First-principles data

PBEsol run on Bi₄Se₃ [R-3m, rhombohedral] finished: lowest zone-center optical phonon frequency (negative if imaginary) = 27.66 cm⁻¹, orientation-averaged linear thermal expansion coefficient α_L(300 K) = 13.85 ppm/K, Gruneisen gamma at room temperature = 1.254, constant-pressure heat capacity (Cp) at room temperature = 174.16 J/(mol K), absolute entropy at 298.15 K = 343.42 J/(mol K); vs experiment: standard entropy = 391 J/(mol K) (powder, 298 K, EMF of concentration cells)
r2SCAN run on TmNiSb [F-43m, cubic] finished: phonon entropy at 50 K = 10.5 J/(mol K), phonon entropy at 100 K = 37.5 J/(mol K), phonon entropy at 200 K = 80.4 J/(mol K), phonon entropy at 298 K = 108.6 J/(mol K), phonon entropy at 600 K = 159.6 J/(mol K), phonon entropy at 1000 K = 197.7 J/(mol K)
r2SCAN run on BaZn₂Sn₂ [P4/nmm, tetragonal] finished: equilibrium volume at room temperature = 26.03 Å^3/atom, density at room temperature = 6.45 g/cc, bulk modulus K_0 in the static approximation = 50 GPa, bulk modulus at 0 K = 50 GPa, bulk modulus at room temperature = 47 GPa, constant-pressure heat capacity at room temperature = 126.5 J/(mol K); vs experiment: volume = 24.92 Å³/atom (diffraction), density = 6.63 g/cm³ (CaBe2Ge2 type, measured density)
PBEsol+DMFT run on PdAg [C2/m, monoclinic] finished: electronic specific-heat coefficient γ = 1.214 mJ/(mol K²)
PET-OMAD-S (machine-learned potential) run on TiO₂(B) (TiO2) [C2/m, monoclinic] finished: lowest zone-center optical phonon frequency (negative if imaginary) = 115.2 cm⁻¹, orientation-averaged linear thermal expansion coefficient α_L(300 K) = 3.966 ppm/K, Gruneisen gamma at room temperature = 0.837, constant-pressure heat capacity (Cp) at room temperature = 56.31 J/(mol K), absolute entropy at 298.15 K = 52.02 J/(mol K); vs experiment: TiO2 (phase not stated): linear thermal expansion coefficient = 9.1 10⁻⁶/K, standard entropy = 49.92 J/(mol K) (298.15 K); TiO2 (rutile, P42/mnm): Grüneisen parameter = 1.65 (293 K); TiO2 (tetragonal): heat capacity = 55.2 J/(mol K) (single crystal)
r²SCAN+rVV10 run on Na₂PbBiBr₈ [P2/m, monoclinic] finished: energy above the ground-state hull = 77 meV atom⁻¹, energy of cohesion = 2.71 eV per atom, total density of states (TDOS) at E_F = 0.28 per eV per atom, Sommerfeld constant without mass enhancement = 8.0 mJ/(mol K²), density = 4.72 g/cc, formation energy per atom including spin-orbit coupling = -1.010 eV per atom
r2SCAN run on Sc₃MgCo [P2₁/m, monoclinic] finished: energy above the ground-state hull = 136 meV atom⁻¹, energy of cohesion = 3.75 eV per atom, total density of states (TDOS) at E_F = 0.74 per eV per atom, Sommerfeld constant without mass enhancement = 8.70 mJ/(mol K²), density = 3.36 g/cc
r2SCAN run on rutile-type SiO₂ finished: absolute entropy at 298.15 K = 23.802 J/(mol K); vs experiment: standard entropy = 6.13 cal/(mol K) (stishovite, 298 K)
r2SCAN run on Ba₃CuZn₃ [C2/m, monoclinic] finished: energy above the ground-state hull = 47 meV atom⁻¹, energy of cohesion = 2.19 eV per atom, total density of states (TDOS) at E_F = 0.68 per eV per atom, Sommerfeld constant without mass enhancement = 11.20 mJ/(mol K²), density = 5.18 g/cc
r²SCAN+U run on CaLaFe₂O₆ [P2₁/m, monoclinic] finished: energy above the ground-state hull = 8 meV atom⁻¹, total density of states (TDOS) at E_F = 0.05 per eV per atom, Sommerfeld constant without mass enhancement = 1.3 mJ/(mol K²), density = 5.57 g/cc
r2SCAN run on Rh2HfGa [Fm-3m] finished: energy above the ground-state hull = 39 meV atom⁻¹, energy of cohesion = 5.96 eV per atom, total density of states (TDOS) at E_F = 0.69 per eV per atom, Sommerfeld constant without mass enhancement = 6.56 mJ/(mol K²), density = 12.3 g/cc, formation energy per atom including spin-orbit coupling = -0.943 eV per atom
PBEsol+DMFT run on AlNiP [P-6m2, hexagonal] finished: electronic specific-heat coefficient γ = 2.730 mJ/(mol K²)
PBEsol+DMFT run on Sc₄FeTe(001) surface [C2/c, monoclinic], 5.1 Å thin film finished: electronic specific-heat coefficient γ = 13.962 mJ/(mol K²)
r2SCAN run on Ce₂GaNbN₅ [Cmc2₁, orthorhombic] finished: energy above the ground-state hull = 71 meV atom⁻¹, energy of cohesion = 5.84 eV per atom, total density of states (TDOS) at E_F = 0.34 per eV per atom, Sommerfeld constant without mass enhancement = 7.29 mJ/(mol K²), density = 7.50 g/cc
PET-MAD, harmonic, on a structure that the potential relaxed and DFT didn't run on Mg₂Ta₂O₅ [P-3, trigonal] finished: first phononic band gap edge ratio from a machine-learned interatomic potential (upper/lower, 1 when there is no gap) = 1, vibrational zero-point energy calculated with a machine learning force field = 66.8 meV atom⁻¹, vibrational entropy at 298 K from a machine-learning potential = 165.6 J/(mol K)
r2SCAN run on Gd₂AuAl₆Si₄ [R-3m, rhombohedral] finished: energy above the ground-state hull = 0.0 meV atom⁻¹, energy of cohesion = 4.41 eV per atom, total density of states (TDOS) at E_F = 0.25 per eV per atom, Sommerfeld constant without mass enhancement = 7.5 mJ/(mol K²), density = 5.07 g/cc, formation energy per atom including spin-orbit coupling = -0.443 eV per atom